First-principles data

| Compound | Space group | System | Method | Remark | Result | lab value |
|---|---|---|---|---|---|---|
| cubic Mg3Cu2Ga | Fd-3m, No. 227 | - | DFT (r2SCAN) | - | formation enthalpy -0.19 eV/atom | - |
| rhombohedral Ba2NiTeO6 (10-14) | R-3m, No. 166 | terminated by half a plane of Ba over O | r2SCAN+U | - | magnetization integrated within the sphere around each topmost Ni atom 1.51 Bohr magnetons | - |
| tetragonal CsOsIrP2 | I-4m2, No. 119 | - | DFT (r2SCAN) | - | real permittivity ε′ at 633 nm 13; imaginary part of the dielectric constant at a wavelength of 633 nm 9.0 | - |
| orthorhombic Y2Cu2Zn | Immm, No. 71 | - | DFT (r2SCAN) | - | interband contribution to ε2 at 3 eV 4.6; interband contribution to ε2 at 5 eV 6.2 | - |
| A-lanthanum oxide | - | H_i-V_La complex | PBE0 | the host may rearrange around v_La–H_i(0); the host may rearrange around v_La(-1) | binding energy of the complex for (V_La-H_i)^0 from V_La^- + H_i^+ (isolated defects minus complex) 1.20 eV | - |
| tetragonal La2ReO5 | I4/m, No. 87 | - | r2SCAN with spin–orbit coupling | The undoped crystal's own electrons and holes change the coefficient by 10 μV/K or more up to 10¹⁹ per cm³ at 900 K, and the second set's often at heavier doping and lower temperature too. Those values hang on the gap, and on giving electrons and holes the same relaxation time. r2SCAN usually makes a gap too narrow. HSE06 gives these bands a gap of 1.98 eV | undoped conductivity σ divided by scattering time τ at 600 K 0.00018 ×10¹⁸ per Ω m s; undoped conductivity σ divided by scattering time τ at 900 K 0.0096 ×10¹⁸ per Ω m s | - |
| rhombohedral W2Be17 | R-3m, No. 166 | - | DFT (r2SCAN) | - | absorption cross section per unit volume of a small sphere in water from 400 to 700 nm 16 μm²/μm³; absorption cross section per unit volume of a small sphere in water from 700 to 1350 nm 6.3 μm²/μm³ | - |
| orthorhombic ThCo (001) | Cmcm, No. 63 | terminated by ThCo over ThCo | DFT (r2SCAN) | - | workfunction 3.30 eV | - |
| triclinic Si3O3(PO4)2 | P1, No. 1 | - | hybrid DFT (HSE06) | - | calculated direct gap Eg^dir 7.25 eV | - |
| Ca2PdAs2 | C2/m | - | DFT (r2SCAN) | - | CIE 1976 lightness 71; colour parameter a* -3; b* (CIELAB color) 2; CIELAB chroma C* 4 | - |
| cubic TiRuRhGa | F-43m, No. 216 | n-type carriers | r2SCAN with spin–orbit coupling | The undoped crystal's own electrons and holes change the coefficient by 10 μV/K or more up to 10²¹ per cm³ at 300 K, up to 10²¹ at 600 K and up to 10²¹ at 900 K, and the second set's often at heavier doping and lower temperature too. Those values hang on the overlap, and on giving electrons and holes the same relaxation time. HSE06 gives these bands a gap of 0.09 eV | Seebeck coefficient at 900 K and a carrier concentration of 1e+18 cm⁻³ -9 μV/K; Seebeck coefficient at 900 K and a carrier concentration of 1e+19 cm⁻³ -11 μV/K; Seebeck coefficient at 900 K and a carrier concentration of 1e+20 cm⁻³ -24 μV/K; Seebeck coefficient at 900 K and a carrier concentration of 1e+21 cm⁻³ -84 μV/K | - |
| orthorhombic In4As3P | Pmm2, No. 25 | V_P | r2SCAN+rVV10 with HSE06 band edges | - | ZPL energy for hole capture by the -1 charge state 0.33 eV; E_rel (h⁺ capture at q = -1) 0.20 eV; mean energy of the phonons coupled to hole capture by a centre of charge -1 15 meV; lower bound on the Huang–Rhys factor S for hole capture in charge state -1 13.9; classical NMP hole-capture barrier (initial charge state -1) 0.02 eV | - |
| P-3m1 Sb2Te(0001) on I-42d AgAlTe2(101) | - | - | r2SCAN+rVV10 with HSE06 band edges | this method failed a lab check: a barrier's change between two metals on one substrate | electron Schottky barrier 1.11 eV; hole Schottky barrier 0.86 eV | - |
| K2NaPaO4 | P2/m | - | DFT (r2SCAN) | - | per-atom electron population of the occupied K(3p) states 5.9; occupied K 3p band centre relative to the VBM -12.72 eV; per-atom electron population of the occupied Pa(6d) states 1.7; occupied Pa 6d band centre relative to the VBM -2.61 eV; per-atom electron population of the occupied Pa(5f) states 1.5; occupied Pa 5f band centre relative to the VBM -1.36 eV | - |
| HfTiO4 | P2/c | - | hybrid DFT (HSE06) | - | calculated Eg 4.83 eV | HfTiO4 (orthorhombic, Pbcn): optical gap 3.42 eV (film, annealed, indirect allowed transition, XPS Hf:Ti 0.38:0.62, optical absorption) |
| trigonal Ga8Sb3Se8 | P-3, No. 147 | - | r2SCAN+D4 | - | average volume per atom 27.5 Å^3/atom | - |
| orthorhombic dibarium silicide | Pnma, No. 62 | Sr_Ba, site 4c at 0.15 0.25 0.58, in the growth that favours it most | r2SCAN with HSE06 band edges | - | defect formation energy E^f for a mid-gap Fermi level -0.04 eV | - |
| tetragonal CaAgAu2Ga | I-4m2, No. 119 | - | DFT (r2SCAN) | - | EFG Vzz (Ca) 2.66 ×10²¹ V/m²; ηQ(Ca) 0.00; modulus of the calcium nuclear quadrupole coupling e²Qq/h 2.62 MHz; maximum calcium nuclear quadrupole resonance (NQR) frequency 0.562 MHz; EFG Vzz (Ag) -0.45 ×10²¹ V/m²; ηQ(Ag) 0.00 | - |
| orthorhombic V5Ru6Zn (010) | Cmmm, No. 65 | 6.3 Å film | DFT (r2SCAN) | - | surface energy σ 2.94 J/m2 | - |
| orthorhombic ZnGaON | Pca21, No. 29 | - | DFT (r2SCAN) | - | one-dimensional rms displacement of Zn atoms at 298 K 0.077 Å; one-dimensional rms displacement of Ga atoms at 298 K 0.064 Å; one-dimensional rms displacement of O atoms at 298 K 0.074 Å; one-dimensional rms displacement of N atoms at 298 K 0.068 Å | - |
| tetragonal BeZnSi2As4 | I-4, No. 82 | Pr_Zn, in the growth that favours it most | r2SCAN with HSE06 band edges | - | defect formation energy of the +1 charge state for EF at the valence band edge 2.54 eV; defect formation energy of the -1 charge state for EF at the valence band edge 5.46 eV; defect formation energy of the -2 charge state for EF at the valence band edge 7.65 eV; defect formation energy of the -3 charge state for EF at the valence band edge 9.73 eV | - |
| Heusler LuNi2Sn | - | - | CHGNet 0.3.0 (machine-learned potential) | - | average volume per atom 16.5 Å^3/atom | volume 15.97 Å³/atom (diffraction) |
| I4/mmm Sr2TiO4(001) on Pnma BiCuS2(001) | - | - | r2SCAN+rVV10 | - | separation work 0.619 J/m2; minimum interfacial distance 1.94 Å; potential step due to the interface dipole -1.93 eV | - |
| BaMn2Fe4O11 | Cc | - | r2SCAN+U | - | maximum magnetic moment on an individual atom 3.95 Bohr magnetons; magnetization 0.36 T; magnetic energy difference ΔE = E_other − EFM (lowest-energy other order) -150 meV per magnetic atom | - |
| tetragonal ZnSnSb2(110) on a tetragonal AgInTe2(110) substrate | - | - | r2SCAN+rVV10 | not checked against measurements | valence band offset Ev(ZnSnSb2) − Ev(AgInTe2) 0.44 eV; conduction band offset Ec(ZnSnSb2) − Ec(AgInTe2) 0.11 eV | - |
| hexagonal La2PdAs2 | P63/mmc, No. 194 | +3% biaxial strain in the (0001) plane | DFT-PBEsol | - | average volume per atom 25.2 Å^3/atom | - |
| orthorhombic NiTa4Te4 | Pbam, No. 55 | - | r2SCAN+rVV10 | - | Fermi-level density of states 0.74 per eV per atom | - |
| TaV2Sb | Ama2 | - | DFT (r2SCAN) | - | plasma energy 1.75 eV; root mean square (RMS) electron velocity on the Fermi surface 2.20 ×10⁵ m/s; ρ0 × λ 37.9 ×10⁻¹⁶ Ω m²; lowest Drude plasma frequency 1.69 eV; plasma frequency along the direction where it is highest 1.83 eV; ρλ product along the best axis 35.2 ×10⁻¹⁶ Ω m² | - |
| orthorhombic BaAg2AuIn | Imm2, No. 44 | - | DFT (r2SCAN) | - | CIE 1976 lightness 84; colour parameter a* 3; b* (CIELAB color) 7; CIELAB chroma C* 8 | - |
| SrFe6Sb | C2/m | - | DFT (r2SCAN) | - | average volume per atom 17.6 Å^3/atom | - |
| tetragonal MgScAl6 | P4/mmm, No. 123 | +1% biaxial strain in the (001) plane, other dimensions held | DFT (r2SCAN) | - | mean nearest-neighbour distance 2.907 Å | - |
| rhombohedral Cu4Sn2S5 | R-3m, No. 166 | - | DFT (r2SCAN) | - | EFG Vzz (Sn) 0.37 ×10²¹ V/m²; ηQ(Sn) 0.00 | - |